Simulation summary

CaZn2As2(0001) covered by Ge(111) | r2SCAN+rVV10 | shortest distance across the interface: 2.48 Å
monoclinic CuSeO3 in P21/m | r2SCAN+U+rVV10 | 3d-projected electron count per Cu site in the occupied bands: 9.2 | occupied Cu 3d band center relative to the valence band maximum: -3.56 eV | 4p-projected electron count per Se site in the occupied bands: 2.1 | occupied Se 4p band center relative to the valence band maximum: -5.01 eV | 2p-projected electron count per O site in the occupied bands: 4.9 | occupied O 2p band center relative to the valence band maximum: -3.21 eV
CoSb3 skutterudite | revPBE+D3 | average volume per atom: 22.4 A^3/atom [experiment: volume 23.69 Å³/atom (diffraction)]
rhombohedral MgAuZnGa in R3m | r2SCAN | absorption cross section per unit volume of a small sphere in water from 400 to 700 nm: 17 μm²/μm³ | absorption cross section per unit volume of a small sphere in water from 700 to 1350 nm: 4.3 μm²/μm³
Ac2HgF8 in C2/m | r2SCAN | average volume per atom: 14.6 A^3/atom
Y4SbAsS2 in P2/m | r2SCAN | real part of the dielectric function at 633 nm: 3.8 | imaginary permittivity ε″ at 633 nm: 4.3
tetragonal Hf3Al2 in P42/mnm, (100)-oriented surface, 3.7 Å thick film | HSE06 | theoretical bandgap energy: 0.00 eV
tetragonal Sc2RhSi2 in P4/mbm | r2SCAN | ρλ figure of merit along the worst transport axis: 21.9 ×10⁻¹⁶ Ω m²
LaFeIrSi2 in I-4m2 | PBEsol+DMFT | largest long-lived d-shell local moment in the paramagnetic state: 0.284 μB | largest instantaneous d-shell moment m_inst: 1.728 μB | effective mass enhancement: 1.232
Co2Ge3 in C2/c, (010) surface, 4.9 Å film | HSE06 | WF: 4.81 eV
monoclinic PdSe2, paired Pd-on-Se and Se-on-Pd antisites, charge: 0 | r2SCAN | energy cost of swapping two nearby atoms: 1.94 eV
ilmenite NaBiO3 in R-3, positive charge carriers (holes) | r2SCAN + SOC (remark: The undoped crystal's own electrons and holes change the coefficient by 10 μV/K or more up to 10¹⁸ per cm³ at 900 K, and the second set's often at heavier doping and lower temperature too. Those values hang on the gap, and on giving electrons and holes the same relaxation time. r2SCAN usually makes a gap too narrow. HSE06 gives these bands a gap of 2.66 eV; The holes are so heavy that they may hop rather than move in bands, which the calculation assumes) | Seebeck coefficient S at T = 600 K and doping concentration 1e+18 cm⁻³: 909 uV/K | Seebeck coefficient S at T = 600 K and doping concentration 1e+19 cm⁻³: 711 uV/K | Seebeck coefficient S at T = 600 K and doping concentration 1e+20 cm⁻³: 513 uV/K | Seebeck coefficient S at T = 600 K and doping concentration 1e+21 cm⁻³: 315 uV/K